Be1 Co1 Re1 (Imma) by DFT (r2SCAN) => volume 10.6 Å³/atom
Co1 W2 (Fmmm) by DFT (PBEsol) => density of states within about 0.2 eV of the Fermi level 0.571 states/eV per atom, mean Fermi velocity 4.637 10⁵ m/s, shear modulus (Hill average) 99.12 GPa, Young's modulus (Hill average) 268.7 GPa, Poisson's ratio (Hill average) 0.355, longitudinal speed of sound in a polycrystal 5.078 km/s
film of P-4m2 AlInAs₂(001) [zincblende (100)] on C2/m aluminum niobate (001) by r2SCAN+rVV10 => work of separation 0.51 J/m², shortest distance across 2.36 Å, interface dipole 0.60 eV
Er2 S4 Yb1 (Pnma) by DFT (r2SCAN) => bulk over shear modulus 1.89, longitudinal sound speed 4.31 km/s, transverse sound speed 2.40 km/s, mean sound speed 2.68 km/s, Debye temperature 282 K, minimum lattice thermal conductivity 0.63 W/(m K)
C3H3BrN2O3 (P21/m) by CAM-B3LYP => computed band gap 7.30 eV
Dy1 Sb1 Zr1 (I4/mmm) by r2SCAN+rVV10 => bulk modulus 84 GPa
nickel(111) deposited on lithium tantalate (10−10) by r2SCAN+rVV10 (remark: this method failed a lab check: a work of adhesion's change between two substrates) => work of separation 1.36 J/m², work of adhesion (at most twice the metal's surface energy) 1.36 J/m², contact angle 117 degrees
glassy (Hf₀.₈₃Zr₀.₁₇)O₂ by r2SCAN with HSE06's shift (remark: a learned potential made the glass) => computed Tauc gap 5.303 eV, refractive index at 633 nm 2.105
O5 Sc2 Ti1 (Cmc2₁), holes in the valence band by r2SCAN+SOC => Seebeck coefficient at 900 K (doping 1e+18 per cm³) 816 μV/K, Seebeck coefficient at 900 K (doping 1e+19 per cm³) 618 μV/K, Seebeck coefficient at 900 K (doping 1e+20 per cm³) 421 μV/K, Seebeck coefficient at 900 K (doping 1e+21 per cm³) 231 μV/K
Mg1 O8 Sb2 Ti1 (Cmmm), temperature: 300, grain: 20, mass of: Ti, mass: 121.8 by Boltzmann equation in PET-MAD, on a structure that the potential relaxed and DFT didn't, with Ti's mass set to 121.8 => mean lattice thermal conductivity in grains of 20 nm at 300 K by the Boltzmann equation in a learned potential, with one element's mass changed 6.52 W/(m K)
Al1 In1 Li2 Te4 (I-4), light: 450, lifetime: 1, gap: HSE06, bands: semilocal by HSE06, with r2SCAN's spin-orbit correction => computed band gap in the cell 2.35 eV
Ca6Pt2N (P21/c) by DFT (r2SCAN) => mean Bader charge (Ca) 1.26 e, mean Bader charge (Pt) -2.78 e, mean Bader charge (N) -2.03 e
CaTlInBr4 (Cm) by r2SCAN+rVV10+SOC => energy of formation -1.60 eV/atom
I4/mmm tin(IV) fluoride (001)/P2₁/c Ag₂SiS₃(001) heterojunction by r2SCAN+rVV10 with HSE06 band edges => valence offset (film less substrate) -4.77 eV, conduction offset (film less substrate) -1.73 eV
N4 P2 Sn1 (Cmm2), (100)-oriented surface, terminated by a half-occupied layer of Sn₄N₄, with 4 P beneath, from the bulk band edges by DFT (r2SCAN) => surface electron affinity 2.40 eV
BaAu2SnBi (P21/m) by r2SCAN+rVV10 => electrons per atom (filled shells, Sn 5p) 3.3, band centre from the Fermi level (filled shells, Sn 5p) -2.84 eV, electrons per atom (filled shells, Bi 6s) 1.9, band centre from the Fermi level (filled shells, Bi 6s) -10.97 eV, electrons per atom (filled shells, Bi 6p) 3.6, band centre from the Fermi level (filled shells, Bi 6p) -2.99 eV
Bi2 O2 Se3 Sr2 (C2/m), (001) plane strained biaxially by -3% by MACE-MPA-0 (machine-learned potential) => energy relative to the unstrained cell 13.93 meV/atom, mean in-plane stress, positive in tension -3.069 GPa
Ge1 O4 Sn1 (Cmmm), tin vacancy by r2SCAN with HSE06 band edges => zero phonon line (electron capture at charge +1) 1.74 eV, relaxation energy (electron capture at charge +1) 0.66 eV, mean phonon energy (electron capture at charge +1) 68 meV, lower bound on the Huang Rhys factor (electron capture at charge +1) 9.6, classical barrier to nonradiative capture (electron capture at charge +1) 0.45 eV, emission peak if radiative (electron capture at charge +1) 1.08 eV
Sc8CO4N3 (R-3m) by DFT (r2SCAN) => permittivity at 633 nm (ε1) -1.3, permittivity at 633 nm (ε2) 1.2
Ag1 P2 Zr6 (P-62m) by PET-OMat-S (machine-learned potential) => elastic constant C44 58.25 GPa, Poisson's ratio (Hill average) 0.332, longitudinal speed of sound in a polycrystal 5.244 km/s, transverse speed of sound in a polycrystal 2.630 km/s, elastic Debye temperature 325.0 K
Cd1 F6 K3 (P-1) by DFT (r2SCAN) => site moments (Cd) 0.22 μB
film of Pnma YCuS₂(100) on F-43m gallium arsenide (100) by r2SCAN+rVV10 => work of separation 0.638 J/m², shortest distance across 2.49 Å, interface dipole -0.168 eV
scheelite-type HfGeO₄, [100] axis strained uniaxially by +1.2% by DFT (r2SCAN) (remark: without LO-TO splitting) => top optical phonon 794 cm-1
glassy aluminum silicon barium strontium oxide (Si/(Al+Si+Ba+Sr) = 0.16, Ba/(Al+Si+Ba+Sr) = 0.12, Sr/(Al+Si+Ba+Sr) = 0.05) by r2SCAN+rVV10 (remark: a learned potential made the glass) => mean Born charge (Al) 2.65 e, mean Born charge (Ba) 2.63 e, mean Born charge (O) -1.81 e, mean Born charge (Si) 3.06 e, mean Born charge (Sr) 2.45 e
CH4O2N2 (P212121) by r2SCAN+rVV10 => volume 7.9 Å³/atom; vs expt.: volume = 8.18 Å³/atom (100 K, diffraction)
PbCeF6 (P2/c) by DFT (r2SCAN) => field gradient Vzz (Pb) -7.13 ×10²¹ V/m², field gradient's asymmetry (Pb) 0.79, field gradient Vzz (Ce) -11.7 ×10²¹ V/m², field gradient's asymmetry (Ce) 0.00
As1 Au1 Ba2 (Fm-3m) by DFT (r2SCAN) => volume 31.7 Å³/atom
In2 Ti1 V1 (P4/mmm) by DFT (r2SCAN) => permittivity at 633 nm (ε1) 7.5, permittivity at 633 nm (ε2) 22
Ba1 Cu2 S4 Sn1 (P3₁21) by Boltzmann equation in r2SCAN => share of the lattice thermal conductivity that is tunnelling between modes at 300 K by the Boltzmann equation in r2SCAN 10.40 %, ratio of the best direction's lattice thermal conductivity to the worst's at 300 K by the Boltzmann equation in r2SCAN 1.04, lattice thermal conductivity in its worst direction at 300 K by the Boltzmann equation in r2SCAN 1.82 W/(m K), mean width of the phonons, as a share of their frequency, at 300 K by the Boltzmann equation in r2SCAN 4.23 %, mean lattice thermal conductivity at 300 K by the Boltzmann equation in r2SCAN 1.87 W/(m K)
Cs2CdI3Cl (Immm) by r2SCAN+rVV10 => mean Bader charge (Cs) 0.83 e, mean Bader charge (Cd) 1.02 e, mean Bader charge (I) -0.65 e, mean Bader charge (Cl) -0.73 e
Au1 Ga5 (C2/m) by DFT (r2SCAN) => resistivity times mean free path along worst axis 19.7 ×10⁻¹⁶ Ω m²
As2 Ca1 Fe2 N6 Nb2 S1 Sr2 Y2 (I4/mmm) by DFT (r2SCAN) => volume 16.7 Å³/atom